calcium palladium thallium boride (Ca5Pd9Tl2B2) (P-6m2, No. 187) by r²SCAN => volume 18.4 Å3/atom
Ta2Pd2GaAl intermetallic (P-4m2, No. 115) by HSE => volume 17.9 Å3/atom
antimony(III) phosphate (SbPO4) (P21/m, No. 11) by r²SCAN+rVV10 => theoretical density 4.46 g/cc, energy above the convex hull of competing phases -73 meV/atom, atomisation energy per atom 5.02 eV atom⁻¹ [measured: density 4.45 g/cm³ (X-ray density)]
Zr2Ni intermetallic (I4/mcm, No. 140), +2.4% uniaxial strain along [100] by r²SCAN => volume 18.4 Å3/atom [measured: unstrained Zr2Ni (I4/mcm): volume 18.47 Å³/atom (diffraction)]
CaTmBC2 (I4mm, No. 107) by r²SCAN (remark: 4f moments left out) => net spin moment 0.00 μB/atom
thallium iron fluoride (TlFeF4) (C2/c, No. 15), transition: Néel by r²SCAN+U fit to orders, mean field => T_N^MF (total-energy mapping) 298 K
Eu5Nb4O16(AsO4) (C2/c, No. 15) by r²SCAN (remark: the magnetic order is undecided) => maximum local moment m_max 5.96 Bohr magnetons, magnetization 0.92 T
Ni3Cu3Sn2 intermetallic (Pm, No. 6), +3% biaxial strain in the (001) plane by LDA => volume 13.1 Å3/atom
sodium neodymium selenide (NaNdSe2) (P-3m1, No. 164) by r²SCAN+rVV10 => volume 27.5 Å3/atom
Li3PtSn intermetallic (R3m, No. 160) by r²SCAN => net spin moment 0.00 μB/atom
GeSiCl (P-3m1) by HSE => calculated Eg 1.78 eV
thallium aluminum fluoride (TlAl2F7) (Pmma, No. 51) by r²SCAN+rVV10 => enthalpy of formation -3.51 eV atom⁻¹
UMnSbN (P4/nmm, No. 129) by r²SCAN+rVV10 => maximum local moment m_max 3.91 Bohr magnetons, magnetization 0.00 T, abs(P(EF)) 0.0 %, FM stabilisation energy against the most favourable competing order -107 meV per magnetic atom
NbV3 intermetallic (Fm-3m, No. 225) by PET-OMAD-S (machine-learned potential) => highest Gamma-point phonon wavenumber of the calculated cell 262.9 cm-1, mixing energy relative to V and Nb in the Im-3m structure 46.51 meV/atom
cesium copper tantalum selenide (Cs2CuTaSe4) (Fddd, No. 70) by r²SCAN+rVV10 => theoretical density 5.20 g/cc, atomisation energy per atom 4.26 eV atom⁻¹
TiSiC2 (P-4m2, No. 115) by HSEsol => calculated Eg 1.54 eV